First-principles data

When monoclinic Tl₂(OH)Cl (space group P2₁/m, No. 11) is calculated with r2SCAN, the electronic contribution to the dielectric constant from r2SCAN is 4.78.

We ran r2SCAN on Li3AgO2 (space group Ibam) and found that its electronic contribution to the dielectric constant from r2SCAN is 4.24.

When hexagonal Cs₃OI (space group P6₃/mmc, No. 194) is calculated with r2SCAN, the electronic contribution to the dielectric constant from r2SCAN is 3.37.

We ran r2SCAN on I-AuBr and found that its electronic contribution to the dielectric constant from r2SCAN is 5.28.

We ran r2SCAN on KCaI3 (space group Cmcm) and found that its electronic contribution to the dielectric constant from r2SCAN is 3.42.

When Cs4SnSiP4 (space group C2) is calculated with r2SCAN, the electronic contribution to the dielectric constant from r2SCAN is 5.40.

We ran r2SCAN on Cs2CaBr4 (space group P4/mmm) and found that its electronic contribution to the dielectric constant from r2SCAN is 2.69.

We ran r2SCAN on tetragonal CaSiN₂ (space group I4̄2d, No. 122) and found that its electronic contribution to the dielectric constant from r2SCAN is 4.65.

We ran r2SCAN on monoclinic lead tin bromide (Pb₂SnBr₆) (space group C2/m, No. 12) and found that its electronic contribution to the dielectric constant from r2SCAN is 5.48.

We ran r2SCAN on monoclinic AgC₂O₂ (space group C2/m, No. 12) and found that its electronic contribution to the dielectric constant from r2SCAN is 4.28.

When rock-salt CsCl (space group Fm3̄m, No. 225) is calculated with r2SCAN, the electronic contribution to the dielectric constant from r2SCAN is 2.37. In experiments on CsCl (Pm-3m), the electronic permittivity is 2.6 (table mostly at 300 K).

We ran r2SCAN on LiClF2 (space group I-42d) and found that its electronic contribution to the dielectric constant from r2SCAN is 2.37.

When orthorhombic rubidium silver selenide (RbAgSe) (space group Cmcm, No. 63) is calculated with r2SCAN, the electronic contribution to the dielectric constant from r2SCAN is 4.39.

When monoclinic Pb(OH)₂ (space group C2/c, No. 15) is calculated with r2SCAN, the electronic contribution to the dielectric constant from r2SCAN is 4.05.

When rhombohedral yttrium bromide (YBr₃) (space group R3̄, No. 148) is calculated with r2SCAN, the electronic contribution to the dielectric constant from r2SCAN is 3.31.

We ran r2SCAN on NbO2 (space group I41/a) and found that its electronic contribution to the dielectric constant from r2SCAN is 10.92. Experimentally, NbO2 (low-temperature tetragonal, I41/a) has an electronic permittivity of 7.4 (along c, 298 K, IR reflectance oscillator fit).

When trigonal calcium chloride (CaCl₂) (space group P3̄m1, No. 164) is calculated with r2SCAN, the electronic contribution to the dielectric constant from r2SCAN is 2.68.

When orthorhombic radium copper scandium selenide (RaCuScSe₃) (space group Cmcm, No. 63) is calculated with r2SCAN, the electronic contribution to the dielectric constant from r2SCAN is 7.57.

When NaReO4 (space group Cmcm) is calculated with r2SCAN, the electronic contribution to the dielectric constant from r2SCAN is 2.56.

We ran r2SCAN on tetragonal K₂GeCl₆ (space group I4/m, No. 87) and found that its electronic contribution to the dielectric constant from r2SCAN is 2.93.

When BeThB2O6 (space group Pca21) is calculated with r2SCAN, the electronic contribution to the dielectric constant from r2SCAN is 3.96.

We ran r2SCAN on CoRh(BO3)2 (space group R-3) and found that its electronic contribution to the dielectric constant from r2SCAN is 7.08.

We ran r2SCAN on cubic antiperovskite Sr₃BiN and found that its electronic contribution to the dielectric constant from r2SCAN is 9.27.

We ran r2SCAN on monoclinic Ag₂GaSe₂I (space group Cc, No. 9) and found that its electronic contribution to the dielectric constant from r2SCAN is 6.59.

We ran r2SCAN on Tl2SnBr2F4 (space group C2/m) and found that its electronic contribution to the dielectric constant from r2SCAN is 3.34.

When tetragonal thallium zinc selenide (Tl₂ZnSe₂) (space group P4̄m2, No. 115) is calculated with r2SCAN, the electronic contribution to the dielectric constant from r2SCAN is 10.38.

When orthorhombic CsLuSiS₄ (space group P2₁2₁2₁, No. 19) is calculated with r2SCAN, the electronic contribution to the dielectric constant from r2SCAN is 4.34.

When trigonal barium copper tin sulfide (BaCu₂SnS₄) (space group P3₁21, No. 152) is calculated with r2SCAN, the electronic contribution to the dielectric constant from r2SCAN is 7.84. Experiment gives BaCu2SnS4 (trigonal P31) an electronic permittivity of 4.8 (film, spectroscopic ellipsometry).